[N12] K2InH5 (space group P4/mmm): hole mass (harmonic mean over directions) = 0.774 m_e, shear modulus (Hill average) = 10.46 GPa, Young's modulus (Hill average) = 26.03 GPa, elastic constant C11 = 33.31 GPa, elastic constant C12 = 1.59 GPa
[r2SCAN] AgRuY4 (space group F-43m): field gradient Vzz (Ru) = 5.38 ×10²¹ V/m², field gradient's asymmetry (Ru) = 0.00, quadrupole coupling size (Ru) = 59.8 MHz, highest NQR line (Ru) = 17.9 MHz, field gradient Vzz (Ag) = -2.65 ×10²¹ V/m², field gradient's asymmetry (Ag) = 0.00
[r2SCAN] CuIrMg2 (space group P4/mmm): mean Bader basin volume (Mg) = 5.2 Å³, mean Bader basin volume (Ir) = 29.3 Å³, mean Bader basin volume (Cu) = 19.5 Å³
[r2SCAN] 6H-perovskite Ba3BiIr2O9: volume = 15.1 Å³/atom [experiment: volume 15.04 Å³/atom (diffraction)]
[r2SCAN+U] perovskite CrO3Sm: rms displacement at 298 K (Sm, a) = 0.063 Å, rms displacement at 298 K (Sm, b) = 0.062 Å, rms displacement at 298 K (Sm, c) = 0.065 Å, rms displacement at 298 K (Cr, a) = 0.053 Å, rms displacement at 298 K (Cr, b) = 0.052 Å, rms displacement at 298 K (Cr, c) = 0.053 Å
[PBEsol] Co2AgNi5 (space group P2), +1.5% biaxial strain in the (001) plane, other dimensions held: magnetic moment = 0.79 μB/atom
[r2SCAN] Al2MgS6Te (space group C2/c): formation energy = -0.91 eV/atom
[r2SCAN with HSE06 band edges] TbSF (space group P4/nmm), N on S's site (remark: 4f levels left out): transition level above valence band (+2/+1) = 0.68 eV, transition level below conduction band (+2/+1) = 1.49 eV, transition level above valence band (+1/-1) = 0.82 eV, transition level below conduction band (+1/-1) = 1.36 eV
[r2SCAN] Ag3Mg4Zn2 (space group C2/m): volume = 17.6 Å³/atom
[r2SCAN+rVV10 and r2SCAN] Cd2SSe2Zn (space group Cmc2_1) (remark: signs depend on the cell's orientation): piezoelectric stress coefficient (e15) = 0.15 C/m², piezoelectric stress coefficient (e24) = 0.15 C/m², piezoelectric stress coefficient (e31) = 0.18 C/m², piezoelectric stress coefficient (e32) = 0.19 C/m², piezoelectric stress coefficient (e33) = -0.40 C/m²
[r2SCAN] MgSnSr (100) surface (space group Pnma), d_slab = 8.1 Å: surface ionization energy = 4.11 eV
[r2SCAN] Cd2RhZn3 (space group P4/mmm): lattice constant a = 3.187 Å, lattice constant c = 9.560 Å, density = 8.958 g/cm³, mean distance to the nearest neighbour = 2.716 Å, mean distance from Cd to its 14 nearest neighbours = 3.006 Å
[r2SCAN+rVV10] GeHfS4 (space group Cmc2_1), at a temperature of 300 K: frequency below which heat is carried (50%) = 57 cm-1, frequency below which heat is carried (90%) = 125 cm-1
[r2SCAN+rVV10] AuSbSrTe3 (space group P2_1/m): elastic constant (C11) = 41.8 GPa, elastic constant (C12) = 26.3 GPa, elastic constant (C13) = 32.8 GPa, elastic constant (C22) = 78.4 GPa, elastic constant (C23) = 25.9 GPa, elastic constant (C33) = 57.7 GPa
[r2SCAN] CP2Pu2Ru2 (space group C2/m): sizes of spin moments (with spin-orbit coupling, Pu) = 4.47 μB
[TASK] GaO8V2Y (space group I-4), keeping the YScV2O8 lattice: calculated band gap = 2.59 eV